HfNa$_{2}$BaSe$_{3}$S (Cm, #8) by DD-RSH-CAM -> calculated smallest direct gap 3.732 eV
Cd4Hg2SeSTe4 (C222), +0.5% biaxial strain parallel to (001) by hybrid DFT (HSE06) -> calculated smallest direct gap 0.733 eV, energy relative to the unstrained cell 0.171 meV/atom, mean in-plane stress, positive in tension 0.216 GPa
TiSHBr (R3m, #160) by HSE06+D3 -> calculated smallest direct gap 2.229 eV, median energy of the optical transitions 5.433 eV
Zn$_{3}$CaS$_{2}$Se$_{2}$ (Amm2, #38) by hybrid DFT (HSE06) -> calculated smallest direct gap 2.202 eV, hole mass (harmonic mean over directions) 0.525 m_e
InSc$_{3}$N$_{4}$ (Pm$\bar{3}$m, #221), -1% axial strain in the [111] direction by DFT (r2SCAN) -> calculated smallest direct gap 1.049 eV
SiH3Br (Cmc21) by HSE06+D3 -> calculated smallest direct gap 6.162 eV, hole mass (harmonic mean over directions) 1.550 m_e
BaSiP$_{2}$O$_{8}$ (C2/m, #12), P = 6 GPa by optB86b-vdW -> calculated smallest direct gap 5.913 eV
PbSiO4 (P-421m), on the lattice of SnSiO4 by evGW@r2SCAN -> calculated smallest direct gap 2.707 eV
PtSSe (R$\bar{3}$m, #166), shear strain of +3.6% between the [1$\bar{1}$00] and [0001] directions by sX-LDA (remark: doubtful: the gap is so narrow that the bands may be crossed or inverted) -> calculated smallest direct gap 0.895 eV
CsHP$_{2}$MoO$_{9}$ (P2$_{1}$/c, #14) by DFT (r2SCAN) -> calculated smallest direct gap 3.599 eV
Cd$_{2}$SeTe (P3m1, #156) by HSE06@PBE -> calculated smallest direct gap 0.877 eV
PbSnSe2 (R3m) by revPBE0 -> calculated smallest direct gap 2.062 eV
In3ScO6 (R-3), on the lattice of Y3ScO6 by hybrid DFT (HSE06) -> calculated smallest direct gap 3.050 eV
Ga2Al2As3Sb (Cmm2), +3% uniaxial strain along [010] by r2SCAN+D3(BJ) -> calculated smallest direct gap 0.683 eV
MgPbP2 (I-42d) by vdW-DF-cx -> calculated smallest direct gap 0.365 eV
Mg$_{2}$SrTeO$_{6}$ (R$\bar{3}$, #148), P = 7.5 GPa by hybrid DFT (HSE06) -> calculated smallest direct gap 5.804 eV
LaScO3 (P-6m2), on the lattice of LaYO3 by DD-r2SCANH+SOC -> calculated smallest direct gap 4.451 eV; vs experimental value: unstrained LaScO3 (Pnma): band gap 6.0 eV (onset of optical conductivity)
Al$_{3}$PAsSb (Cm, #8) by DFT (r2SCAN) -> calculated smallest direct gap 1.194 eV
GaIn$_{3}$PAs$_{3}$ (Cm, #8), biaxially strained by -2% in the (001) plane by evGW@r2SCAN -> calculated smallest direct gap 0.739 eV
CsKRb2Li4Te4 (I4mm), -0.75% biaxial strain in the (001) plane by hybrid DFT (HSE06) -> calculated smallest direct gap 3.124 eV
Cd$_{2}$GeSiN$_{4}$ (I$\bar{4}$2m, #121), using the Zn$_{2}$GeSiN$_{4}$ cell parameters by hybrid DFT (HSE06) -> calculated smallest direct gap 2.709 eV
zinc silicate (Zn$_{2}$SiO$_{4}$) (I$\bar{4}$2d, #122), P = 7.5 GPa by hybrid DFT (HSE06) -> calculated smallest direct gap 4.951 eV; vs experimental value: Zn2SiO4 (willemite, R-3) at ambient pressure: band gap 5.4 eV
Pb2HfZrO6 (P4/mmm), on the lattice of Pb2HfTiO6 by rSCAN -> calculated smallest direct gap 2.839 eV
InSc4N5 (I4/m), +0.75% biaxial strain in the (001) plane by DFT (r2SCAN) -> calculated smallest direct gap 1.881 eV
AgScTe$_{2}$ (R3m, #160) by r2SCAN0 -> calculated smallest direct gap 2.668 eV
Ag$_{2}$PtNiO$_{4}$ (P2/m, #10), uniaxially strained by +3% along [010], zero transverse strain by rSCAN -> calculated smallest direct gap 0.713 eV
CdZnSe2 (R3m), +2% biaxial strain in the (0001) plane, other dimensions held by mTASK -> calculated smallest direct gap 2.266 eV; vs experimental value: unstrained CdZnSe2 (alloy, F-43m): band gap 2.1 eV (experimental value quoted from Adachi's 2009 compilation)
In$_{2}$Ba$_{3}$As$_{2}$P$_{2}$ (Cm, #8), biaxially strained by -1.5% in the (001) plane by hybrid DFT (HSE06) -> calculated smallest direct gap 1.027 eV, energy relative to the unstrained cell 3.866 meV/atom, mean in-plane stress, positive in tension -1.252 GPa
TlBaSb(10$\bar{1}$0) surface (P6$_{3}$mc, #186), thickness t = 12.6 Å by PBEsol+D3 -> calculated smallest direct gap 0.472 eV
AlInCl$_{6}$ (C2, #5), uniaxially strained by +1.5% along [100], zero transverse strain by DD-PBE0 -> calculated smallest direct gap 6.687 eV, median energy of the optical transitions 12.52 eV
Zr$_{2}$Cu$_{4}$Se$_{3}$S$_{3}$ (Cm, #8) by PBEsol0+SOC -> calculated smallest direct gap 2.023 eV
monoclinic silicon arsenide (C2/m, #12), P = 6 GPa by DD-PBE0 -> calculated smallest direct gap 0.734 eV; vs experimental value: SiAs (C2/m) at ambient pressure: band gap 1.45 eV (powder, diffuse reflectance)